Simulation summary

r2SCAN+rVV10 run on (C4H6O4)(CH4ON2) (P-1, #2) finished: formation enthalpy = -0.7 eV atom⁻¹
r2SCAN run on AgRhSr6 (P-31c, #163) finished: mean Sr Bader volume = 36.4 Å^3, mean Rh Bader volume = 69.2 Å^3, mean Ag Bader volume = 66.8 Å^3
r2SCAN+rVV10 run on R-3m RbDyO2(10-14) on Fd-3m Bi2Sn2O7(110) finished: work of interfacial separation = 1.01 J/m2, minimum atom–atom distance between film and substrate = 2.02 Å, interface dipole = -2.07 eV
HSE06 run on La2GeO4Se (Pbcm, #57) finished: calculated E_g = 3.4 eV
r2SCAN+D3(BJ) run on ZrSe3 (P21/m, #11) finished: volume per atom = 24 A^3/atom [observed: volume = 23.74 Å³/atom (diffraction)]
r2SCAN run on Ir4BaS8 (C2/m, #12) finished: modulus of rigidity = 63.2 GPa, tensile modulus = 161 GPa, Poisson's ratio = 0.27, mass per unit volume = 8.03 g/cc, inverse volume compressibility = 117 GPa, universal anisotropy = 0.29
r2SCAN run on Mo5V6As (Immm, #71) finished: volume per atom = 14 A^3/atom
r2SCAN run on K3Tl(SO4)2 (P-3m1) finished: ΔE_hull = 47 meV atom⁻¹, crystal binding energy relative to isolated atoms = 4.21 eV atom⁻¹, mass per unit volume = 3.56 g/cc, SOC-corrected formation energy = -1.819 eV atom⁻¹
TASK run on TiAlAuSe4 (I-4, #82) (remark: doubtful) finished: electron effective mass m* = 0.50 m_0
r2SCAN run on Mn8MoHf3 (P1, #1) finished: magnitude of the Mo spin magnetic moment with spin-orbit coupling = 0.19 Bohr magnetons, total spin magnetization with SOC = 0.52 μB per formula unit
r2SCAN+U+rVV10 run on VBiTlBr6 (P-31c, #163) finished: magnitude of the V spin magnetic moment with spin-orbit coupling = 2.58 Bohr magnetons
r2SCAN run on hexagonal La2O3 (P-3m1, #164), germanium substituting for lanthanum adjacent to nitrogen substituting for oxygen finished: (3+/2+) defect level above the top of the valence band = 1.04 eV, (2+/0) defect level above the top of the valence band = 1.29 eV